Computed values

Compound	Space group	System	Theory	Remark	Result	experimental value
AgPd₆Sc	P4/mmm, No. 123	-	r2SCAN	-	unscreened Drude plasma energy 4.71 eV; unscreened plasma energy (minimum over polarisation directions) 4.34 eV; energy of the lowest plasmon mode 8.50 eV; solar absorptance at zero transmittance 38 %; light transmittance τv of a 10 nm layer 19 %; hyperbolic window width 0.00 eV	-
In₉Zn₂Sr₃	Immm, No. 71	-	r2SCAN	-	plasma frequency ωp 3.99 eV; square root of the mean-square Fermi velocity 6.68 ×10⁵ m/s; bulk resistivity × electron mean free path 22.1 ×10⁻¹⁶ Ω m²; ħω_p,min 3.83 eV; largest principal plasma frequency 4.17 eV; ρλ along the most favorable axis 20.0 ×10⁻¹⁶ Ω m²	-
Pt(111) bonded to rock salt-type LiF(110)	-	-	r²SCAN+rVV10	this method failed a lab check: a work of adhesion's change between two substrates	W_sep 0.590 J/m²; W_adh (upper limit 2 × metal surface energy) 0.592 J/m²; Young's contact angle 136 deg	-
IrBiS	P2₁3, No. 198	substitutional Br impurity at the S site, growth conditions giving the lowest defect formation energy	r²SCAN with HSE06 band edges	further charges may be stable	energy of formation for net charge +1 with the electron chemical potential at the VBM 0.78 eV; energy of formation for net charge 0 with the electron chemical potential at the VBM 2.17 eV	-
Bi₈Te₆.₇₅Se₂.₂₅	R-3m, No. 166	configurationally random alloy	r²SCAN+rVV10	-	⟨dNN(Bi–Te)⟩ 3.15 Å; ⟨dNN(Bi–Se)⟩ 3.01 Å	-
strontium pyrovanadate	C2/m, No. 12	-	PBEsol	-	cell volume per atom 16 Å³/atom	Sr2V2O7 (P41): volume = 14.50 Å³/atom (diffraction)
ZrNiAl2	R-3m	-	r2SCAN	-	occupation n_4d per Zr atom 3.1; band center ε_4d − EF of occupied Zr states -1.75 eV; occupation n_3d per Ni atom 8.9; band center ε_3d − EF of occupied Ni states -2.08 eV; occupation n_3p per Al atom 2.4; band center ε_3p − EF of occupied Al states -3.38 eV	-
magnesite (MgCO3)	R-3c	-	r²SCAN, harmonic	-	r2SCAN frequency of the lowest optical mode at Γ (negative values denote imaginary frequencies) 218 cm^-1; ω_max(Γ) (r2SCAN, no LO-TO splitting) 1459 cm^-1; lowest r2SCAN vibrational frequency among modes that double the unit cell (negative for an imaginary mode) 141 cm^-1; wavenumber of the largest imaginary mode at the r²SCAN level (written as negative, 0 if absent) 0 cm^-1; upper limit of the r2SCAN phonon spectrum 1606 cm^-1; average phonon frequency ⟨ω⟩ calculated with r2SCAN 600 cm^-1	highest zone-centre phonon = 1446 cm⁻¹ (single crystal, Raman)
GaNiPtLa	R3m, No. 160	-	PBEsol	-	min. optical phonon freq. at Γ (imag. as negative) 84.80 cm^-1; phonon-limited in-plane resistivity ρab at room temperature 18.78 μΩ-cm; 300 K lattice-scattering resistivity along c 41.68 μΩ-cm; electron-phonon mass enhancement parameter λ 0.515; electronic mean free path at room temperature 5.597 nm	-
OsSr₂LiN₄	P2₁/m, No. 11	-	r2SCAN	-	occupation n_5d per Os atom 5.2; Os 5d-band center vs. VBM (occupied states) -6.69 eV; occupation n_2p per N atom 4.3; N 2p-band center vs. VBM (occupied states) -4.31 eV	-
HfTi3O8	P-1	interstitial Ti	r²SCAN with HSE06 band edges	further charges may be stable	emission linewidth at room temperature for hole capture by the +3 charge state 0.67 eV	-
ordered In₀.₃₇₅Ga₀.₆₂₅P₀.₂₅As₀.₇₅	R3m, No. 160	+3.6% [1-100]/[0001] shear strain	PET-OMAD-S (machine-learned potential)	-	min. optical phonon freq. at Γ (imag. as negative) 23.43 cm^-1	-
Sr₂Sb₂S₅	Ima2, No. 46	-	HSE06	-	calculated Eg 1.1 eV	-
ZnK₂Si₂O₆	C222₁, No. 20	hole carriers	HSE06 with spin–orbit coupling	The holes are so heavy that they may hop rather than move in bands, which the calculation assumes	S (900 K, doping 1e+18 cm⁻³) 857 uV/K; S (900 K, doping 1e+19 cm⁻³) 659 uV/K; S (900 K, doping 1e+20 cm⁻³) 461 uV/K; S (900 K, doping 1e+21 cm⁻³) 263 uV/K	-
WSi3C4	Amm2	-4.5% biaxial strain in the (001) plane	r2SCAN	-	distance from silicon to the furthest atom in its first coordination sphere 1.931 Å; strain perpendicular to the (001) plane 3.860 %	-
C7H5AlCl2O2	P-1	-	HSE06	-	calculated Eg 4.1 eV	-